Simulation summary

1. NiCu15 (P-6m2): DFT (r2SCAN) ε_2^inter(3 eV) 8.4, ε_2^inter(5 eV) 6.4
2. NiPTi (P-62m): DFT (r2SCAN) plasma energy 2.60 eV, square root of the mean-square Fermi velocity 2.42 ×10⁵ m/s, resistivity–mean free path product (ρλ) 18.5 ×10⁻¹⁶ Ω m², minimum plasma frequency 2.08 eV, maximum plasma frequency 3.41 eV, figure of merit ρλ along the optimal transport axis 11.1 ×10⁻¹⁶ Ω m²
3. BaTe3 (P-421m): r2SCAN + spin-orbit coupling (remark: The undoped crystal's own electrons and holes change the coefficient by 10 μV/K or more up to 10¹⁹ per cm³ at 900 K, and the second set's often at heavier doping and lower temperature too. Those values hang on the gap, and on giving electrons and holes the same relaxation time. r2SCAN usually makes a gap too narrow. HSE06 gives these bands a gap of 1.38 eV) Seebeck coefficient at zero doping and T = 600 K -306 μV/K, Seebeck coefficient at zero doping and T = 900 K -217 μV/K
4. B1 MgO: DFT-LDA calculated lowest direct band-gap energy E_dir 5.043 eV [lab value: band gap 7.8 eV]
5. MgZn2Br6 (C2/c): r2SCAN+rVV10 enthalpy of formation -1.21 eV per atom
6. LaPd2Sc (R-3m): DFT (r2SCAN) Pd 4d electron count per atom (filled states) 9.3, band center ε_4d − E_F of occupied Pd states -3.39 eV
7. C16H16HgN2O8S2 (P-1): r2SCAN+rVV10 shifted to the HSE06 gap n(0) 1.85, electronic contribution to the dielectric constant 3.41, RI at 589 nm 1.90, zero-frequency electronic birefringence Δn(0) 0.417, birefringence value (Δn) at λ = 589 nm 0.473, Abbe number 20
8. Cd6FeO8 (I4/mmm): r2SCAN + spin-orbit coupling spin-only saturation magnetization μ₀M_s 0.23 T